We ran r²SCAN+rVV10 on Sn3Sb2Te3 in R3m and found that its volume is 32.1 Å³ per atom.
When ordered Li₄Ba₁.₅Ca₁.₅Si₂N₆ in P2, no. 3 is calculated with r²SCAN+rVV10, the volume is 12.1 Å³ per atom.
When Ge₂S₃H₂ in R-3, no. 148 is calculated with HSE06+D3, the volume is 21.8 Å³ per atom.
We ran r²SCAN+rVV10 on Rb₂KPaCl₈ in P2/m, no. 10 and found that its volume is 33.9 Å³ per atom.
When C₁₈H₁₇NO₃S in P-1, no. 2 is calculated with r²SCAN+rVV10, the volume is 9.1 Å³ per atom.
When ordered Al₂Se₁.₅S₁.₅ in Cm, no. 8 (-0.5% uniaxial strain along [001]) is calculated with r²SCAN+D3(BJ), the volume is 21.1 Å³ per atom.
We ran DFT (r2SCAN) on ScCu₃In₂O₆ in P-3m1, no. 164 and found that its volume is 13.3 Å³ per atom.
When Sr₂YAgS₄ in P2/m, no. 10 is calculated with DFT (r2SCAN), the volume is 24.4 Å³ per atom.
When PdSe in P4₂/mmc, no. 131 (at 1.5 GPa) is calculated with vdW-DF3-opt1, the volume is 21.3 Å³ per atom. Experiment gives PdSe (P42/mbc) at ambient pressure a volume of 19.50 Å³/atom (153 K, diffraction).
We ran DFT (r2SCAN) on SrNiIrCu in R3m, no. 160 and found that its volume is 19.5 Å³ per atom.
We ran DFT (r2SCAN) on Ti₆IrZn in Pm-3, no. 200 and found that its volume is 15.9 Å³ per atom.
We ran AM05 on PaAsSe in P4/nmm, no. 129 (remark: doubtful) and found that its volume is 21.3 Å³ per atom.